Computed values

| Formula | Symmetry | Case | experimental value | Theory | Remark | Result |
|---|---|---|---|---|---|---|
| CoV2O10P2 | P21/c | - | - | r2SCAN+U | - | rms displacement at 298 K (P, a) 0.058 Å; rms displacement at 298 K (P, b) 0.060 Å; rms displacement at 298 K (P, c) 0.068 Å; rms displacement at 298 K (O, a) 0.089 Å; rms displacement at 298 K (O, b) 0.083 Å; rms displacement at 298 K (O, c) 0.090 Å |
| Bi10Nb20Ta35Cs | P4/m | - | - | r2SCAN meta-GGA | - | share of the equilibrium shape on its main form of face 90 %; flatness of the equilibrium shape 15.83; elongation of the equilibrium shape 1 |
| Ni4ZrHf2Sb4 | I-42m | - | - | r2SCAN + SOC | The undoped crystal's own electrons and holes change the coefficient by 10 μV/K or more up to 10¹⁸ per cm³ at 600 K and up to 10¹⁹ at 900 K, and the second set's often at heavier doping and lower temperature too. Those values, of which some even have their sign reversed, hang on the gap, and on giving electrons and holes the same relaxation time. HSE06 gives these bands a gap of 0.87 eV | undoped conductivity over relaxation time (600 K) 0.0076 ×10¹⁸ per Ω m s; undoped conductivity over relaxation time (900 K) 0.18 ×10¹⁸ per Ω m s |
| Be deposited on InAlAs2(001) | - | - | - | r2SCAN meta-GGA | - | interface energy 1.56 J/m² |
| Sn3NaCs2Sb3 | P3m1 | temperature: 600, bands: hse06, carriers: electrons, doping: 19 | - | AMSET without the carriers' screening of phonons (r2SCAN's bands fitted to HSE06's, with spin-orbit coupling) | - | Seebeck coefficient with 10¹⁹ electrons per cm³ at 600 K by AMSET -401 μV/K; peak power factor with electrons at 600 K by AMSET 35.4 μW/(cm K²); peak power factor with electrons at 600 K by AMSET along the best axis 49.3 μW/(cm K²); ratio of the best axis's peak power factor with electrons at 600 K by AMSET to the worst axis's at that doping 6.3; peak figure of merit with electrons at 600 K for an assumed lattice 1.20 |
| Al2Ca5Sb6 | Pbam | 300 K | thermal conductivity = 1.5 W/(m K) (polycrystal, 305 K, less the electrons' part) | r2SCAN+rVV10 | - | lattice thermal conductivity (a) 1.5 W/(m K); lattice thermal conductivity (b) 1.5 W/(m K); lattice thermal conductivity (c) 2.8 W/(m K) |
| OsK2O2BrCl3 | Fmm2 | - | - | DFT-LDA | - | highest zone-centre vibration of the computed cell 939.3 cm⁻¹ |
| HgGa4P4Se | R3m | Hg vacancy | - | r2SCAN with HSE06 band edges | further charges may be stable | transition level above valence band (0/-1) 0.08 eV; transition level below conduction band (0/-1) 1.55 eV; transition level above valence band (-1/-2) 0.21 eV; transition level below conduction band (-1/-2) 1.42 eV |
| GaN channel with an a-Y0.7P0.3O1.8 dielectric | - | - | - | r2SCAN meta-GGA | a learned potential made the glass | insulator density 4.245 g/cm³; insulator's optical permittivity 3.169 |
| In3RhMgLa | Pmma | - | - | r2SCAN meta-GGA | - | field gradient Vzz (La) -5.80 ×10²¹ V/m²; field gradient's asymmetry (La) 0.95; quadrupole coupling size (La) 28.9 MHz; highest NQR line (La) 5.59 MHz; field gradient Vzz (Mg) -2.94 ×10²¹ V/m²; field gradient's asymmetry (Mg) 0.02 |
| NbS2F2 | P-1 | 300 K | - | r2SCAN+rVV10 | - | frequency below which heat is carried (50%) 58 cm-1; frequency below which heat is carried (90%) 128 cm-1 |
| Mg3ZnSb2N6 | P21 | - | - | r2SCAN+rVV10 | - | volume 13.3 Å³/atom |
| ScCoNaCl6 | P-31c | - | - | HSE06 hybrid DFT | - | sizes of the largest moments within atomic spheres (Co) 2.70 μB |
| Bi2O2Te0.75Se0.25 | I4/mmm | random alloy | - | HSE06 hybrid DFT | - | gaps to the conduction edge at other points (zone-boundary point k = (0.5, 0.5, 0)) 0.76 eV |
| Ti2CaO5 | Pmmn | - | - | r2SCAN meta-GGA | - | electronic permittivity 3.98; ionic permittivity 7.86; refractive index 2.00; birefringence 0.095; reflectance below the gap 0.110; electronic polarisability 12.2 Å³ per formula unit |
| MgCdTeSe | I212121 | - | - | r2SCAN+rVV10 | - | calculated band gap 1.80 eV |
| kesterite-type ZnAg2GeSe4 | - | H interstitial defect (H_i), defect formation energy minimized over growth conditions | - | r2SCAN with HSE06 band edges | - | formation energy with Fermi level at valence band top (charge +1) 0.73 eV; formation energy with Fermi level at valence band top (charge -1) 3.01 eV |
| Li2Fe3P4O14 | P21/c | - | - | r2SCAN+U | - | hole mass (along b) 14 m_e |
| GaCdPS | R3m | - | - | HSE06+D3 | - | net moment 0.00 μB/atom |
| HgZn7S8 | Cm | neutral H interstitial, 32-atom cell, from the pure elements | - | HSE06 hybrid DFT | doubtful: it includes the strain energy of another functional's geometry | defect formation energy 2.06 eV |
| Bi2SF4 | P42/mnm | - | - | r2SCAN meta-GGA | - | electron mass (in the ab plane) 0.17 m_e; electron mass (along c) 0.29 m_e |
| Sn3MgSr | I-4m2 | - | - | r2SCAN meta-GGA | - | lowest optical phonon at the zone centre (negative if imaginary) 48.31 cm⁻¹ |
| ZnRhNiGe | I-4m2 | - | - | r2SCAN meta-GGA | - | reflectance (450 nm) 53 %; reflectance (550 nm) 48 %; reflectance (633 nm) 50 %; reflectance (650 nm) 51 % |
| NpCoBa2O6 | Fm-3m | - | - | r2SCAN+U | - | energy above hull 0.0 meV/atom; density 7.61 g/cm³ |